## Pd6WTa (space group #65)
PBEsol+DMFT results
electronic heat capacity coefficient γ: 7.600 mJ/(mol K²)

## Co2Ni4CuPt3 (space group C2)
PBEsol+DMFT results
electronic heat capacity coefficient γ: 171.4 mJ/(mol K²)

## Ni2CaP2 (space group #139)
PBEsol+DMFT results
electronic heat capacity coefficient γ: 5.850 mJ/(mol K²)

## Pt4CoNi3 (space group #12)
PBEsol+DMFT results
electronic heat capacity coefficient γ: 68.240 mJ/(mol K²)

## C40 NbSi2 (space group #181)
PBEsol+DMFT results
electronic heat capacity coefficient γ: 2.793 mJ/(mol K²)
measured: Sommerfeld coefficient 3.45 mJ/(mol K²) (low-temperature specific heat)

## Cu4Ni3(001) slab (space group #12), 5.2 Å film
PBEsol+DMFT results
electronic heat capacity coefficient γ: 56.294 mJ/(mol K²)

## RuTa5 (space group #65)
PBEsol+DMFT results
electronic heat capacity coefficient γ: 11.202 mJ/(mol K²)

## MoSn3Se8 (space group P3m1)
PBEsol+DMFT results
electronic heat capacity coefficient γ: 8.46 mJ/(mol K²)

## Ni2LuGe2 (space group #139)
PBEsol+DMFT results
electronic heat capacity coefficient γ: 8.990 mJ/(mol K²)

## IrCo7 (space group Fm-3m)
PBEsol+DMFT results
electronic heat capacity coefficient γ: 102.80 mJ/(mol K²)

## Ag3Ir3Ru2 (space group #25), on the lattice of Ru2Co3Ag3
PBEsol+DMFT results
electronic heat capacity coefficient γ: 29.648 mJ/(mol K²)

## MoHfZr (space group #156)
PBEsol+DMFT results
electronic heat capacity coefficient γ: 7.515 mJ/(mol K²)

## Ni3SbI3 (space group #6)
PBEsol+DMFT results
electronic heat capacity coefficient γ: 52.535 mJ/(mol K²)

## GaPd8 (space group #139)
PBEsol+DMFT results
electronic heat capacity coefficient γ: 25.101 mJ/(mol K²)

## Ag3Ni2PtO6(010) slab (space group #12), 13.5 Å film
PBEsol+DMFT results
electronic heat capacity coefficient γ: 41.56 mJ/(mol K²)

## TaTiW2 (space group Fm-3m)
PBEsol+DMFT results
electronic heat capacity coefficient γ: 11.436 mJ/(mol K²)

## Pd3Rh(100) slab (space group #139), 3.9 Å film
PBEsol+DMFT results
electronic heat capacity coefficient γ: 27.596 mJ/(mol K²)

## PdAsS(001) slab (space group #198), 5.9 Å film
PBEsol+DMFT results
electronic heat capacity coefficient γ: 2.517 mJ/(mol K²)

## AuMoTa (space group #65)
PBEsol+DMFT results
electronic heat capacity coefficient γ: 5.571 mJ/(mol K²)

## NbPtCu4 (space group F-43m), -1.6% biaxial strain in the (110) plane
PBEsol+DMFT results
electronic heat capacity coefficient γ: 10.542 mJ/(mol K²)

## RhIrAl (space group Fmmm)
PBEsol+DMFT results
electronic heat capacity coefficient γ: 4.113 mJ/(mol K²)

## V2TaHfC4 (space group #12)
PBEsol+DMFT results
electronic heat capacity coefficient γ: 10.520 mJ/(mol K²)

## Cr2B (space group I4/mcm), +1% biaxial strain in the (001) plane
PBEsol+DMFT results
electronic heat capacity coefficient γ: 9.225 mJ/(mol K²)
measured: Cr2B (Fddd): Sommerfeld coefficient 11.1 mJ/(mol K²) (from 2 to 10 K, from the heat capacity, on a polycrystal)

## WNbS4 (space group #10)
PBEsol+DMFT results
electronic heat capacity coefficient γ: 9.324 mJ/(mol K²)